BaSr4O5 (space group C2/m) by G0W0 with the Bethe-Salpeter equation (from r²SCAN) -> calculated optical gap E_opt from G_0W_0 plus the Bethe-Salpeter equation 4.60 eV, energy of the lowest-lying direct excitonic state at the G₀W₀+BSE level 4.65 eV, calculated exciton binding energy included in the optical gap 0.52 eV
orthorhombic LaScO3 (space group Pnma) by G0W0 with the Bethe-Salpeter equation (from r²SCAN) -> calculated optical gap E_opt from G_0W_0 plus the Bethe-Salpeter equation 6.53 eV, energy of the lowest-lying direct excitonic state at the G₀W₀+BSE level 6.53 eV, calculated exciton binding energy included in the optical gap 0.45 eV [experiment: band gap = 6.0 eV (onset of optical conductivity)]
inverse spinel In₂MgO₄ (space group Imma, orthorhombic) by G0W0 with the Bethe-Salpeter equation (from r²SCAN) -> calculated optical gap E_opt from G_0W_0 plus the Bethe-Salpeter equation 3.31 eV, energy of the lowest-lying direct excitonic state at the G₀W₀+BSE level 3.31 eV, calculated exciton binding energy included in the optical gap 0.21 eV